With r²SCAN+U+rVV10, we obtain for RbLiMn2Cl6 in C2/c a ΔEf of -1.77 eV/atom.
With DFT-PBEsol, we obtain for BaTaO3 in Pm-3m a ΔEf of -2.99 eV/atom.
When RuZr (Pm-3m) is measured, the formation enthalpy is -137 kJ/mol (calorimetry). Calculations on CsCl-type RuZr with r²SCANh yield a ΔEf of -0.82 eV/atom.
With r²SCAN+rVV10, we obtain for ScCuSnS3 in Cmc21 a ΔEf of -1.21 eV/atom.
Calculations on MoZr2Se3Te3 in P3m1, trigonal with hybrid DFT (HSE06) (remark: doubtful: it includes the strain energy of another functional's geometry) yield a ΔEf of -0.93 eV/atom.
With r²SCAN+rVV10, we obtain for Ba2YInTe5 in Cmc21 a ΔEf of -1.57 eV/atom.
Calculations on Ca6Au5Sb in Immm with DFT (r2SCAN) yield a ΔEf of -0.87 eV/atom.
Calculations on InNaCs2Br3Cl3 in Fmm2, orthorhombic with DFT (LDA) (remark: doubtful: it includes the strain energy of another functional's geometry) yield a ΔEf of -1.75 eV/atom.
Calculations on AlAuTa2 in I4/mmm, tetragonal with DFT-PBEsol yield a ΔEf of -0.26 eV/atom.
With DFT (r2SCAN), we obtain for K2Pd3Tl in R-3m a ΔEf of -0.19 eV/atom.
Calculations on Ca3Ge2S2 in R-3m, rhombohedral with DFT (r2SCAN) yield a ΔEf of -1.63 eV/atom.
As measured, Fe4N (Pm-3m) has a formation enthalpy of -10.67 kJ/mol (298 K). Calculations on γ′-Fe4N in Pm-3m, cubic with BLYP yield a ΔEf of 0.00 eV/atom.
Calculations on Mo2WB2 in P4/mbm with BEEF-vdW yield a ΔEf of -0.35 eV/atom.
Calculations on KNaIrCl6 in P-31c with r²SCAN+rVV10 yield a ΔEf of -1.35 eV/atom.
With DFT (r2SCAN), we obtain for Rh12La2Sb7 in P-3, trigonal a ΔEf of -0.64 eV/atom.
Calculations on SnZn2GePAs3 in P1, triclinic with hybrid DFT (HSE06) yield a ΔEf of -0.25 eV/atom.